First-principles data

According to DFT-r2SCAN, Ag2In3Bi [Fmm2] has a formation energy of 0.02 eV/atom. According to DFT-r2SCAN, Ni8RhIr2 [C2/m] has a site moments (Rh) of 0.89 μB and a site moments (Ir) of 0.65 μB. According to DFT-r2SCAN, Mg2SbO2(AsO4) [Cmcm] has an electron Frohlich coupling of 4.44, an electron polaron binding of 218 meV, a hole Frohlich coupling of 7.74 and a mean longitudinal polar phonon of 46 meV. According to DFT-r2SCAN, Zr4Ni2N [Fd-3m] has a net magnetic moment of 0.00 μB/atom. At the DFT-r2SCAN level, KZnSb [P6_3/mmc] shows a volume of 31.2 Å³/atom. Experimentally, KZnSb (P63/mmc) has a volume of 31.24 Å³/atom (diffraction). According to DFT-r2SCAN, AgInGeS4 [I-4] has a hole mass (in the ab plane) of 1.6 m_e and a hole mass (along c) of 3.8 m_e. According to r²SCAN+rVV10, C18H14N2O6 [P-1] has a mean Bader charge (C) of 0.30 e, a mean Bader charge (H) of 0.08 e, a mean Bader charge (O) of -0.95 e and a mean Bader charge (N) of -0.48 e. According to r²SCAN+rVV10, C4H2Cl2N2S [P21/c] has an energy above hull of 357 meV/atom, a cohesive energy of 4.53 eV/atom and a density of 1.94 g/cm³.